Computed values

Task: estimate the DFT (r2SCAN) result for SnIrSe (space group P21/c, #14).
Answer: isochoric heat capacity C_V at T = 50 K 20.4 J/(mol K), isochoric heat capacity C_V at T = 100 K 48.3 J/(mol K), isochoric heat capacity C_V at T = 200 K 66.3 J/(mol K), isochoric heat capacity C_V at T = 298 K 70.8 J/(mol K), isochoric heat capacity C_V at T = 600 K 73.8 J/(mol K) and isochoric heat capacity C_V at T = 1000 K 74.4 J/(mol K)

Q: What does harmonic phonons (r2SCAN+U, with PBEsol+U's Born charges) give for YMoF6 (space group R-3)?
A: The high-to-low edge ratio of the lowest vibrational band gap in r2SCAN with a Hubbard U correction (1 if no gap exists) is 1.39, the zero-point vibrational energy (ZPVE) calculated with r2SCAN+U is 47.7 meV per atom, the r2SCAN+U vibrational entropy S_vib at 298 K is 219.2 J/(mol K) and the r2SCAN+U harmonic constant-volume heat capacity at 298 K is 170.4 J/(mol K).

Task: estimate the DFT (r2SCAN) result for ZrMnPt2 (space group I4/mmm, #139).
Answer: E_above_hull 74 meV per atom, cohesive energy 5.98 eV per atom, Fermi-level density of states 0.26 per eV per atom, unrenormalized Sommerfeld coefficient γ_0 2.44 mJ/(mol K²), theoretical density 13.48 g/cm3 and E_form (SOC) -0.891 eV per atom

Q: What does PBEsol+DMFT give for Hf2VW3 (space group P4/mmm) (on the lattice of Ta2VW3)?
A: The coefficient of the T-linear term in the electronic heat capacity is 18.378 mJ/(mol K²).

Q: What does DFT (r2SCAN) give for TaRu2Ti (space group Fm-3m, #225)?
A: The softest optical mode frequency at q = 0 (negative if unstable) is 165.5 cm⁻¹, the isotropically averaged linear thermal expansion coefficient (TEC) at room temperature is 7.096 ppm/°C, the Gruneisen gamma at room temperature is 2.021, the C_p at room temperature is 97.44 J/(mol K) and the 298.15 K entropy is 131.12 J/(mol K).

Q: What does DFT (r2SCAN) give for PbZr2O2 (space group I4/mmm)?
A: The E_above_hull is 106 meV per atom, the cohesive energy is 6.25 eV per atom, the Fermi-level density of states is 0.48 per eV per atom, the unrenormalized Sommerfeld coefficient γ_0 is 5.60 mJ/(mol K²), the theoretical density is 8.58 g/cm3 and the E_form (SOC) is -2.290 eV per atom.

Q: What does PBEsol+DMFT give for Ta4Mo3 (space group C2/m, #12)?
A: The coefficient of the T-linear term in the electronic heat capacity is 11.648 mJ/(mol K²).

Q: What does r2SCAN, quasi-harmonic to first order, at constant pressure, with the electrons' part, if any give for ZrInSn (space group Cmcm)?
A: The C_p(300 K) from r2SCAN is 75.0 J/(mol K).

Task: estimate the DFT (r2SCAN) result for LaPd5Ga2 (space group Immm, #71).
Answer: E_above_hull 67 meV per atom, cohesive energy 4.50 eV per atom, Fermi-level density of states 0.44 per eV per atom, unrenormalized Sommerfeld coefficient γ_0 8.40 mJ/(mol K²) and theoretical density 9.52 g/cm3

Q: What does DFT (r2SCAN) give for BaMgB2O5 (space group P21/c, #14)?
A: The S_vib(50 K) is 12.6 J/(mol K), the S_vib(100 K) is 42.3 J/(mol K), the S_vib(200 K) is 102.6 J/(mol K), the S_vib(298 K) is 153.0 J/(mol K), the S_vib(600 K) is 270.0 J/(mol K) and the S_vib(1000 K) is 372.6 J/(mol K).

Task: estimate the DFT (r2SCAN) result for LaPdAu (space group Cmcm, #63).
Answer: E_above_hull 40 meV per atom, cohesive energy 4.67 eV per atom, Fermi-level density of states 0.43 per eV per atom, unrenormalized Sommerfeld coefficient γ_0 3.03 mJ/(mol K²), theoretical density 10.63 g/cm3 and E_form (SOC) -0.850 eV per atom

Q: What does r2SCAN+rVV10 give for NbSe2Cl2 (space group P-1, #2)?
A: The isochoric heat capacity C_V at T = 50 K is 30.5 J/(mol K), the isochoric heat capacity C_V at T = 100 K is 70.5 J/(mol K), the isochoric heat capacity C_V at T = 200 K is 105.0 J/(mol K), the isochoric heat capacity C_V at T = 298 K is 115.0 J/(mol K), the isochoric heat capacity C_V at T = 600 K is 122.0 J/(mol K) and the isochoric heat capacity C_V at T = 1000 K is 124.0 J/(mol K).

Task: estimate the r2SCAN+U result for LaCr3Ti4O12 (space group Im-3).
Answer: E_above_hull 29 meV per atom, Fermi-level density of states 0.15 per eV per atom, unrenormalized Sommerfeld coefficient γ_0 7.2 mJ/(mol K²) and theoretical density 5.25 g/cm3

Q: What does DFT (r2SCAN) give for Na2PdSe2 (space group Cmc21, #36)?
A: The S_vib(50 K) is 23.5 J/(mol K), the S_vib(100 K) is 70.5 J/(mol K), the S_vib(200 K) is 142.0 J/(mol K), the S_vib(298 K) is 188.5 J/(mol K), the S_vib(600 K) is 274.0 J/(mol K) and the S_vib(1000 K) is 337.0 J/(mol K).

Q: What does DFT (r2SCAN) give for ScZrAs2 (space group P4/mmm, #123)?
A: The E_above_hull is 16 meV per atom, the cohesive energy is 5.32 eV per atom, the Fermi-level density of states is 0.36 per eV per atom, the unrenormalized Sommerfeld coefficient γ_0 is 3.44 mJ/(mol K²) and the theoretical density is 5.84 g/cm3.

Task: estimate the DFT (r2SCAN) result for ScAsO4 (space group Cmcm, #63).
Answer: isochoric heat capacity C_V at T = 50 K 13.2 J/(mol K), isochoric heat capacity C_V at T = 100 K 42.0 J/(mol K), isochoric heat capacity C_V at T = 200 K 84.0 J/(mol K), isochoric heat capacity C_V at T = 298 K 107.4 J/(mol K), isochoric heat capacity C_V at T = 600 K 135.0 J/(mol K) and isochoric heat capacity C_V at T = 1000 K 144.0 J/(mol K)

Task: estimate the DFT (r2SCAN) result for BaCu2S2 (space group I4/mmm).
Answer: isochoric heat capacity C_V at T = 50 K 52.0 J/(mol K), isochoric heat capacity C_V at T = 100 K 87.5 J/(mol K), isochoric heat capacity C_V at T = 200 K 112.0 J/(mol K), isochoric heat capacity C_V at T = 298 K 118.5 J/(mol K), isochoric heat capacity C_V at T = 600 K 123.0 J/(mol K) and isochoric heat capacity C_V at T = 1000 K 124.0 J/(mol K)

Q: What does DFT (r2SCAN) give for CuRuF5 (space group Imm2, #44)?
A: The E_above_hull is 90 meV per atom, the cohesive energy is 3.85 eV per atom, the Fermi-level density of states is 0.38 per eV per atom, the unrenormalized Sommerfeld coefficient γ_0 is 6.30 mJ/(mol K²) and the theoretical density is 4.48 g/cm3.

Task: estimate the PBEsol+DMFT result for Z-phase TaCrN (space group P4/nmm).
Answer: coefficient of the T-linear term in the electronic heat capacity 2.904 mJ/(mol K²)

Q: What does PBEsol+DMFT give for CoNi3S4 (space group P-43m, #215)?
A: The coefficient of the T-linear term in the electronic heat capacity is 22.136 mJ/(mol K²).

Task: estimate the PBEsol+DMFT result for RuSn (space group Pm-3m, #221) (fixed RuAl cell).
Answer: coefficient of the T-linear term in the electronic heat capacity 1.668 mJ/(mol K²)

Task: estimate the DFT (r2SCAN) result for Hf2Nb2Zn (space group I4/mmm, #139).
Answer: E_above_hull 10 meV per atom, cohesive energy 5.52 eV per atom, Fermi-level density of states 1.04 per eV per atom, unrenormalized Sommerfeld coefficient γ_0 12.30 mJ/(mol K²), theoretical density 10.75 g/cm3 and E_form (SOC) -0.113 eV per atom

Task: estimate the r2SCAN+rVV10, harmonic result for W4Se5S3 (space group R3m, #160).
Answer: upper-to-lower edge frequency ratio of the lowest phonon band gap (r2SCAN, 1 if no gap) 1.22, zero-point energy (r2SCAN) 41.7 meV per atom and r2SCAN phonon entropy S_ph(298 K) 329 J/(mol K)

Q: What does DFT (r2SCAN) give for VCrAlC (space group R3m, #160)?
A: The E_above_hull is 91 meV per atom, the cohesive energy is 5.17 eV per atom, the Fermi-level density of states is 0.55 per eV per atom, the unrenormalized Sommerfeld coefficient γ_0 is 5.16 mJ/(mol K²) and the theoretical density is 5.06 g/cm3.

Q: What does DFT (r2SCAN) give for V3Mn2Ru (space group P4/mmm, #123)?
A: The E_above_hull is 17 meV per atom, the cohesive energy is 4.72 eV per atom, the Fermi-level density of states is 0.63 per eV per atom, the unrenormalized Sommerfeld coefficient γ_0 is 8.88 mJ/(mol K²) and the theoretical density is 7.53 g/cm3.

Q: What does r2SCAN+rVV10 give for Ce2Sm2C2Br2Cl3 (space group C2/m, #12)?
A: The E_above_hull is 5 meV per atom, the Fermi-level density of states is 0.19 per eV per atom, the unrenormalized Sommerfeld coefficient γ_0 is 5.1 mJ/(mol K²), the theoretical density is 5.24 g/cm3 and the M_tot (excl. Sm 4f) is 2.1 μB per formula unit.

Q: What does PBEsol+DMFT give for Hf4CoAg (space group P4/mmm, #123)?
A: The coefficient of the T-linear term in the electronic heat capacity is 15.984 mJ/(mol K²).

Q: What does DFT (r2SCAN) give for Mg14MnBi (space group P-6m2, #187)?
A: The E_above_hull is 57 meV per atom, the cohesive energy is 1.84 eV per atom, the Fermi-level density of states is 0.42 per eV per atom, the unrenormalized Sommerfeld coefficient γ_0 is 15.8 mJ/(mol K²), the theoretical density is 2.80 g/cm3 and the E_form (SOC) is 0.011 eV per atom.

Task: estimate the PBEsol+DMFT result for LaRhSi3 (space group I4mm).
Answer: coefficient of the T-linear term in the electronic heat capacity 3.820 mJ/(mol K²)
Experiment gives it a Sommerfeld coefficient of 6.05 mJ/(mol K²) (at a low temperature, from the heat capacity, on a polycrystal).

Q: What does DFT (r2SCAN) give for Ba6PtAu2Zn (space group R3, #146)?
A: The E_above_hull is 53 meV per atom, the cohesive energy is 3.16 eV per atom, the Fermi-level density of states is 0.64 per eV per atom, the unrenormalized Sommerfeld coefficient γ_0 is 15.0 mJ/(mol K²), the theoretical density is 5.59 g/cm3 and the E_form (SOC) is -0.515 eV per atom.

Task: estimate the DFT (r2SCAN) result for CdAlAsS (space group R3m).
Answer: softest optical mode frequency at q = 0 (negative if unstable) 58.10 cm⁻¹, isotropically averaged linear thermal expansion coefficient (TEC) at room temperature 5.213 ppm/°C, Gruneisen gamma at room temperature 0.681, C_p at room temperature 90.24 J/(mol K) and 298.15 K entropy 123.20 J/(mol K)

Task: estimate the DFT (r2SCAN) result for CaPt2InSn (space group P4/nmm, #129).
Answer: E_above_hull 58 meV per atom, cohesive energy 4.61 eV per atom, Fermi-level density of states 0.50 per eV per atom, unrenormalized Sommerfeld coefficient γ_0 5.95 mJ/(mol K²), theoretical density 9.94 g/cm3 and E_form (SOC) -0.763 eV per atom